When amorphous Hf70Ta30 oxide is calculated with r2SCAN+rVV10 (remark: a learned potential made the glass), the density is 8.831 g/cm³, the Young's modulus is 132.597 GPa, the mean coordination of the cations is 6.213, the mean bond length is 2.067 Å and the formation energy is -3.477 eV/atom.
When PbSiH₂F₈ in C2/m, No. 12 is calculated with r2SCAN+rVV10 shifted to the HSE06 gap, the refractive index at long wavelengths is 1.52, the electronic permittivity is 2.31, the refractive index at 589 nm is 1.53, the birefringence at long wavelengths is 0.071, the birefringence at 589 nm is 0.073 and the Abbe number is 61.
We ran DFT (r2SCAN) on La₈InGa₂ in C2/m, No. 12 and found that its states at the Fermi level per eV per atom of its element (La 5d) is 0.85, its states at the Fermi level per eV per atom of its element (La 4f) is 0.094, its states at the Fermi level per eV per atom of its element (In 5s) is 0.031, its states at the Fermi level per eV per atom of its element (In 5p) is 0.29, its states at the Fermi level per eV per atom of its element (Ga 4s) is 0.018 and its states at the Fermi level per eV per atom of its element (Ga 4p) is 0.26.
When MgHg₃STe₃ in Pmm2, No. 25 is calculated with DFT (PBEsol), the computed band gap is 0.00 eV.
We ran DFT-LDA on CTe₂ in Pbcn, No. 60 (under biaxial strain of +1.6% in the (001) plane) (remark: doubtful) and found that its hole mass (harmonic mean over directions) is 0.528 m_e.
We ran hybrid DFT (HSE06) on KTlO₂ in R3̄m, No. 166 and found that its volume is 15.6 Å³/atom.
We ran DFT (r2SCAN) on CaNb₂CN₂ in R3̄m, No. 166 and found that its density is 6.26 g/cm³, its energy above competing phases is 70 meV/atom, its cohesive energy is 6.45 eV/atom and its states at Fermi level is 0.19 per eV per atom.
When BaPbF6 in R-3 is calculated with rev-vdW-DF2, the mean electron mass is 0.76 m_e.
When TiCo₇ in Fm3̄m, No. 225 is calculated with DFT (r2SCAN), the density is 8.44 g/cm³, the cohesive energy is 4.77 eV/atom and the states at Fermi level is 0.49 per eV per atom.
We ran DFT (r2SCAN) on Y₃GeC in Pnma, No. 62 and found that its mean Bader basin volume (Y) is 17.2 Å³, its mean Bader basin volume (Ge) is 38.6 Å³ and its mean Bader basin volume (C) is 21.5 Å³.
We ran DFT (r2SCAN) on TiSiO₄ in I4₁/a, No. 88 and found that its lowest optical phonon at the zone centre (negative if imaginary) is 223.3 cm⁻¹.
We ran r2SCAN with hybrid band edges on B₀.₆Si₀.₄O₁.₄₆N₀.₁₆ on top of 4H-SiC (remark: a learned potential made the glass) and found that its hole barrier is 2.552 eV.
We ran r2SCAN+rVV10 on BiAs₂S₄ in P1, No. 1 (T = 300 K) and found that its cubic forces at classical thermal displacements percent of harmonic is 18, its four phonon percent of heat carrying phonons scattering is 12 and its tunnelling percent of conductivity is 25.
Measurements on LaOs2 (Fd-3m) find a volume of 19.29 Å³/atom (diffraction). We ran revTPSS on C15 LaOs₂ in Fd3̄m, No. 227 and found that its volume is 18.8 Å³/atom.
We ran hybrid DFT (HSE06) on Na₂SrPaF₈ in I4̄m2, No. 119 and found that its computed band gap is 3.18 eV.
When Mg4Zn in I4/m is calculated with DFT (r2SCAN), the elastic constant (C11) is 61.4 GPa, the elastic constant (C12) is 25.5 GPa, the elastic constant (C13) is 40.1 GPa, the elastic constant (C33) is 57.3 GPa, the elastic constant (C44) is 33.8 GPa and the elastic constant (C66) is 15.0 GPa.